- Ba2PaAs3 [C2/m, #12]: HSE calculated least direct gap 1.25 eV, calculated band gap with spin-orbit coupling 1.15 eV, calculated least direct gap with spin-orbit coupling 1.21 eV
- C6H2Br2N2O [P212121, #19], at 1 GPa: r2SCAN+D3(BJ) electron effective mass 3.54 m_e
- YSi2(001) (I41/amd)/Cu6Sn5(001) (C2/c) stack: r2SCAN+rVV10 work of separation 1.99 J/m², shortest distance across 2.28 Å, contact potential 0.09 eV
- Mn7Fe [Im-3m]: r²SCAN shear modulus 59 GPa, Young's modulus 147 GPa
- BaAgGaF6 [P312, #149]: r²SCAN volume 16.9 Å³/atom
- BeMg3TeS3 [R3m, #160]: r2SCAN+D4 hole mass (harmonic mean over directions) 0.723 m_e
- orthorhombic ZnSiN2 [Pna21]: GGA-PBE calculated least direct gap 3.47 eV
- WFe2Pt9 [P4/mmm]: r²SCAN states at the Fermi level per eV per atom of its element (W 5d) 1.57, states at the Fermi level per eV per atom of its element (Fe 3d) 0.82, states at the Fermi level per eV per atom of its element (Pt 5d) 0.49
- La6As3P2Te [C2/m]: r2SCAN+rVV10 absorption of a small sphere in water (400 to 700 nm) 9.7 μm²/μm³, absorption of a small sphere in water (700 to 1350 nm) 2.6 μm²/μm³
- Sr2ZnBiAs [P21/m, #11]: r2SCAN+rVV10 energy above hull 29 meV/atom, cohesive energy 3.22 eV/atom, density 5.53 g/cm³, formation energy with spin-orbit coupling -0.969 eV/atom
- MnPtCuZn [F-43m, #216]: r²SCAN volume 13.7 Å³/atom
- LaNiRhSn2 [P4/nmm], -3% biaxial strain in the (001) plane: PET-OMat-S (machine-learned potential) energy relative to the unstrained cell 13.00 meV/atom, mean in-plane stress, positive in tension -3.386 GPa
- Sr2Mg2Sb3 [C2/m]: r2SCAN+rVV10 nearest neighbours (Mg–Sb) 2.82 Å, nearest neighbours (Sb–Sb) 2.86 Å, nearest neighbours (Sr–Sb) 3.34 Å
- Ti2Ni4ZnAl [P-3m1, #164]: r2SCAN-L calculated band gap 0.00 eV
- TaMnIrAl [F-43m, #216]: r²SCAN largest shear thickness coupling k2 2.2 %, largest clamped film e31f 1.26 C/m², largest harvesting figure 3.8 GPa
- InGaN2 [Pmc21]: r²SCAN highest phonon frequency 683 cm-1, highest longitudinal phonon frequency at gamma 683 cm-1, mean phonon frequency 374 cm-1, Debye temperature of the mean phonon frequency 717 K, widest phonon gap 187 cm-1, zero point energy 69.5 meV/atom
- HoCo2Ge2 (103) surface [I4/mmm, #139], Co termination above Ge: r²SCAN outer atoms move out from slab middle (Co) -0.41 Å
- GeO2 (germanium dioxide) [Cc, #9]: GGA-PBEsol lowest optical phonon at the zone centre (negative if imaginary) 30.30 cm⁻¹, mean electronic relative permittivity 2.809, long-wavelength refractive index (mean over directions) 1.676 [experiment: GeO2 (P42/mnm): electronic permittivity 4.1 (in the basal plane); GeO2 (phase not stated): refractive index 2.016 (at 589 nm, cation coordination 6, mean if anisotropic)]
- Cs6CrAs4 [P63mc]: r2SCAN+rVV10 electrons per atom (filled shells, Cs 5p) 5.9, band centre from the valence band top (filled shells, Cs 5p) -9.98 eV, electrons per atom (filled shells, Cr 3d) 5.1, band centre from the valence band top (filled shells, Cr 3d) -2.15 eV, electrons per atom (filled shells, As 4s) 1.7, band centre from the valence band top (filled shells, As 4s) -9.81 eV
- Pa4Ru7As6 [Im-3m, #229]: r²SCAN volume 17.1 Å³/atom
- NbCuGa [Amm2, #38]: r²SCAN electrons per atom (filled shells, Nb 4d) 4.4, band centre from the Fermi level (filled shells, Nb 4d) -1.73 eV, electrons per atom (filled shells, Cu 3d) 9.6, band centre from the Fermi level (filled shells, Cu 3d) -3.30 eV, electrons per atom (filled shells, Ga 4s) 1.0, band centre from the Fermi level (filled shells, Ga 4s) -7.45 eV
- Cr2GaC (chromium gallium carbide) [P63/mmc, #194]: r²SCAN absorption of a small sphere in water (400 to 700 nm) 13 μm²/μm³, absorption of a small sphere in water (700 to 1350 nm) 4.6 μm²/μm³
- C2Cl16Si6 [P-1, #2], at 1.5 GPa: rVV10 electron effective mass 1.03 m_e
- KInCl2F2 [P4/mmm]: r²SCAN formation energy -2.33 eV/atom